Simulation summary

formula & symmetry & case & theory & remark & result & experimental value \\
\hline
Cs2F5OTc & I4mm & - & r2SCAN & - & avg. Bader vol. (Cs) 35.4 Å^3; avg. Bader vol. (Tc) 9.6 Å^3; avg. Bader vol. (O) 17.3 Å^3; avg. Bader vol. (F) 16.3 Å^3 & - \\
NiPd14Te & Amm2 & - & r2SCAN & - & electronic density of states N(EF) with SO coupling 1.23 per eV per atom & - \\
HfS4Ti & P2/m & - & HSE06 + SOC & - & undoped thermopower at 600 K with ∇T along the direction of best electrical conduction -389 μV K⁻¹; undoped thermopower at 900 K with ∇T along the direction of best electrical conduction -214 μV K⁻¹; Seebeck coeff. (intrinsic, 2nd most conductive direction, 600 K) 865 μV K⁻¹; Seebeck coeff. (intrinsic, 2nd most conductive direction, 900 K) 24 μV K⁻¹; intrinsic thermopower along the third most conductive direction at 600 K -40 μV K⁻¹; intrinsic thermopower along the third most conductive direction at 900 K 634 μV K⁻¹ & - \\
amorphous Si95Zr5 oxynitride with 59% N & - & - & r2SCAN+rVV10 & a learned potential made the glass; this method failed its lab check; its conductivities tend to be low & AF thermal conductivity at room temperature 1.11 W/m·K; thermal diffusivity D at room temperature 0.565 mm²/s & - \\
HfTi4In3 & P4/mmm & - & r2SCAN & - & electronic density of states N(EF) with SO coupling 0.63 per eV per atom & - \\
Ca3AsP & C2/c & - & HSE06 & - & theoretical band-gap energy 1.80 eV & - \\
CsLiZnTe2 & I-4m2 & - & r2SCAN+rVV10 & - & shear modulus G 16 GPa; E-modulus 40 GPa & - \\
CuO6Si2Zn & C2/c & - & HSE06 & - & theoretical Eg^dir 4.04 eV & - \\
S2SeZn3 & Cc & F-on-Se substitution (F_Se) & HSE06 & - & (−/+) thermodynamic transition level above the valence band edge 2.35 eV; (−/+) thermodynamic transition level below the conduction band edge 0.63 eV & - \\
C26H10F2N4S2 & P-1 & at 3 GPa & LAK & - & theoretical band-gap energy 0.53 eV & - \\
Na2O3Zn2 & P21/c & - & r2SCAN & - & electron effective mass for density of states calculations 0.28 m0; 300 K effective density of conduction-band states NC 3.7e+18 cm⁻³; energy separation to the next conduction band 4.25 eV; hole effective mass 1.2 m0; mdh* 1.3 m0; 300 K effective density of valence-band states NV 3.5e+19 cm⁻³ & - \\
Cu3GaSr2 & Fmmm & - & r2SCAN & - & color coordinate L* 83; CIELAB a* 0.00; color parameter b* 8; colour coordinate C* (CIELAB) 8 & - \\
Al2MnTi & P4/mmm & - & r2SCAN & - & saturation magnetic polarisation Js 0.60 T; electron spin polarisation at εF -30 % & - \\
Lu2S3 & R-3m & - & PBE0 & - & theoretical band-gap energy 3.73 eV & Lu2S3 (R-3c): band gap = 3.44 eV (295 K, optical absorption edge) \\
PdCrF6 & P-1 & - & r2SCAN+U & - & average second-order on-site IFC of Pd atoms 438 N/m; average second-order on-site IFC of Cr atoms 412 N/m; average second-order on-site IFC of F atoms 136 N/m & - \\
Au4Ca5Ge & P4/mmm & - & r2SCAN & - & shear modulus G 24.6 GPa; E-modulus 64.2 GPa; Poisson coefficient 0.30; calculated density 7.49 g/cc; inverse volume compressibility 54.6 GPa; universal anisotropic index 0.15 & - \\
Y2Cu2Ag & Cmmm & - & r2SCAN & - & ρλ along the worst axis 15.3 ×10⁻¹⁶ Ω m² & - \\
AgAlTe2 & Pmn21 & +1.6% biaxial strain in the (100) plane & LDA & - & volume per atom 29.8 A^3/atom & unstrained AgAlTe2 (I-42d): volume = 29.31 Å³/atom (diffraction) \\
GeSi7 & Cm & -2.4% biaxial strain in the (001) plane & GW (G0W0@r2SCAN) & - & theoretical min. direct gap 1.568 eV & - \\
HfNi2Pd & P4/mmm & - & r2SCAN & - & imaginary part of the dielectric constant due to interband transitions at 0.5 eV 0.85; imaginary part of the dielectric constant due to interband transitions at 0.75 eV 4.4; imaginary part of the dielectric constant due to interband transitions at 1 eV 11; imaginary part of the dielectric constant due to interband transitions at 1.25 eV 17; imaginary part of the dielectric constant due to interband transitions at 1.5 eV 31; imaginary part of the dielectric constant due to interband transitions at 2 eV 43 & - \\
Br3InK & R3 & on the lattice of KInCl3 & r2SCAN0 & - & theoretical min. direct gap 3.021 eV & - \\
Pd (001) in contact with MoO2 (010) & - & - & r2SCAN+rVV10 & - & interfacial cleavage energy 1.55 J/m^2; min(W_sep, 2γ_metal) 1.55 J/m^2; angle of contact 105 °; separation between the metal and substrate slabs 1.56 Å & - \\
Ge3I8Mn & R-3m & - & HSE06 & - & max abs(m) in Mn atomic spheres 4.63 Bohr magnetons & - \\
Co2NiW & P4/mmm & - & r2SCAN & - & magnetic moment per atom 0.00 μB/atom & - \\
MoSTe on Mo0.25W0.75S2 & - & - & r2SCAN+rVV10 with HSE06 band edges & this method failed a lab check: barrier for holes & valence-band edge of Mo0.25W0.75S2 above that of MoSTe -1.164 eV & - \\
CuGa4RhSc2 & Amm2 & - & r2SCAN & - & bulk modulus B0 118 GPa & - \\
BaSr2CaCu & P4/mmm & - & r2SCAN & - & unsigned quadrupole coupling constant (QCC) of Sr 37.7 MHz; highest Sr NQR frequency 6.25 MHz; electric field gradient (EFG) Vzz at calcium nuclei -0.18 ×10²¹ V/m²; Ca quadrupolar asymmetry parameter ηQ 0.00; unsigned quadrupole coupling constant (QCC) of Ca 0.179 MHz; highest Ca NQR frequency 0.038 MHz & - \\
YFe2Ge2 & I4/mmm & - & r2SCAN & - & maximum phonon frequency 292 1/cm; average phonon frequency ⟨ω⟩ 178 1/cm; Debye temperature ΘD based on the mean phonon frequency ⟨ω⟩ 342 K; largest phonon band gap 0 1/cm; E_ZPE 33.2 meV atom⁻¹; heat capacity per unit mass at constant volume and 298 K 0.337 kJ/(kg K) & - \\
AlGaP2 & P-4m2 & (1 1 2) slab, outermost layer AlGaP2, subsurface AlGaP2, from the bulk band edges & r2SCAN & - & surface electron affinity χ 3.86 eV & - \\
FrMnF4·2H2O & C2/c & - & r2SCAN+U & - & 300 K effective density of valence-band states NV 3.4e+20 cm⁻³; VB1–VB2 splitting in the spin channel of the VBM 0.02 eV; energy separation between the spin-up and spin-down valence-band maxima 1.58 eV & - \\
CoFeV2Zr2 & Amm2 & - & r2SCAN & - & highest magnetic moment on any atom 2.37 Bohr magnetons; saturation magnetic polarisation Js 0.00 T; absolute spin polarisation at the Fermi level 0.00 % & - \\
Br3O10Se2Y5 & C2/m & - & HSE06 & - & theoretical Eg^dir 5.01 eV; theoretical Eg (with SOC) 4.88 eV; theoretical minimum direct band gap with spin-orbit coupling 4.95 eV & - \\